DFT results

| Crystal | Space group | System | Theory | Remark | Mean atomic volume [Å³/atom] | lab value |
|---|---|---|---|---|---|---|
| zinc-blende CdSe | - | - | HSE06+D3 | - | 27.7 | CdSe (P63mc): volume 28.05 Å³/atom (diffraction) |
| Ta2W | Cmcm | - | DFT (PBEsol) | - | 16.9 | - |
| Ti2Ni | I4/mcm | - | r2SCAN meta-GGA | - | 14.7 | Ti2Ni (Fd-3m): volume 15.11 Å³/atom (diffraction) |
| La2Zn2PSbO2 | P4mm | uniaxial [100] strain of +3% | r2SCAN+SOC | - | 20.0 | - |
| Hf2Mn2Al3 | P6/mmm | - | HSE06 hybrid DFT | not the ground state | 17.8 | - |
| K3Na2AuO2Te | P-4m2 | -2% biaxial strain in the (001) plane | MACE-MPA-0 (machine-learned potential) | - | 26.7 | - |
| Tl3CmCl6 | P21/c | - | r2SCAN+rVV10 | - | 31.2 | - |
| SrPtZn | P4/nmm | - | r2SCAN+rVV10 | - | 22.4 | - |
| CaAg6O8 | Pm-3 | - | r2SCAN meta-GGA | - | 13.6 | - |
| Sc2CuGe | P21/m | - | r2SCAN meta-GGA | - | 18.4 | - |
| CaAg4 | I4/m | - | r2SCAN meta-GGA | - | 19.6 | - |
| Ra2SrHf2O7 | I4/mmm | - | PET-MAD-S 1.6 (machine-learned potential) | - | 16.1 | - |
| Sc2PbSb | R-3m | - | r2SCAN meta-GGA | - | 26.0 | - |
| CaMgGa3 | I-4m2 | - | MS2 | - | 20.5 | - |
| Nb3MoSi2Ge2 | Pmm2 | - | SCAN+rVV10 | - | 15.9 | - |
| HfSnO4 | P-421m | SL with (m, n) = (2, 2) | r2SCAN meta-GGA | - | 12.3 | - |